* Ce₂Rh₂Ga [No. 15]: DFT (r2SCAN) (remark: metallic, and in good metals electrons carry most of the heat) ratio of bulk to shear moduli (K/G) 3.78, longitudinal sound velocity 3.63 km/s, sound velocity vT (shear mode) 1.61 km/s, mean sound velocity vm 1.81 km/s, θ_Debye 196 K, theoretical minimum κL 0.50 W/m-K
* C₃₀H₂₂Cl₄CuN₈O₄ [No. 2]: hybrid DFT (HSE06) calculated band-gap energy 2.6 eV
* Mo₂SbSe₂ [No. 11]: DFT (r2SCAN) reflectance (λ = 450 nm) 45 %, reflectance (λ = 550 nm) 44 %, reflectance (λ = 633 nm) 41 %, reflectance (λ = 650 nm) 41 %
* Ag₃SiF₇ [No. 8], electron carriers: HSE06+SOC thermopower at 900 K for a doping level of 1e+18 cm⁻³ -574 μV K⁻¹, thermopower at 900 K for a doping level of 1e+19 cm⁻³ -376 μV K⁻¹, thermopower at 900 K for a doping level of 1e+20 cm⁻³ -189 μV K⁻¹
* Pd2TeSe6 [P-31m]: r2SCAN+rVV10 calculated band-gap energy 0.0 eV
* BaBi2F8 [C2/m], (001) surface, ending in half a plane of BaF2 over F, from the bulk band edges: hybrid DFT (HSE06) VBM depth below vacuum 7.4 eV
* α-CO [P213], -2.4% uniaxial strain along [001]: r2SCAN+D3(BJ) (remark: doubtful: two programs disagree under rev-vdW-DF2) cell volume per atom 20 A^3/atom
* InGeTe₃ [No. 148]: hybrid DFT (HSE06) calculated band-gap energy 1.0 eV
* Hf₈CuAu₃ [No. 123]: DFT (r2SCAN) crystallographic density Dx 14.48 g/cm3, E_hull (compound itself excluded from the hull) 4 meV/atom, cohesive energy (E_coh) 5.80 eV per atom, electronic DOS g(EF) 0.34 per eV per atom
* BaAu [No. 221]: the learned potential PET-MAD, at its own relaxed structure and not DFT's mean atomic volume of the MLFF-optimized structure 31.50 A^3/atom, MLIP formation energy (MLIP-relaxed structures) -0.820 eV per atom, energy relative to competing phases from a machine-learning potential at its own optimized geometries 11 meV/atom [measured: BaAu (Pnma): volume 32.83 Å³/atom (diffraction)]
* BiAsO₄ [No. 141]: r2SCAN shifted to the HSE06 gap+SOC threshold energy for direct absorption of 1 per micrometer 4.13 eV, calculated E_onset − Eg 0.06 eV, threshold energy for direct absorption of 10 per micrometer 4.33 eV, linear absorption coefficient (direct transitions, 589 nm) 0.00 per μm, η_max of an ideal 0.5 μm thick solar cell (direct transitions only) 0.0 %
* TiNi₅Ge [No. 123]: DFT (r2SCAN) nearest-neighbour Ni–Ge distance 2.34 Å, Ni–Ni nearest-neighbor distance 2.52 Å, nearest-neighbour Ti–Ni distance 2.52 Å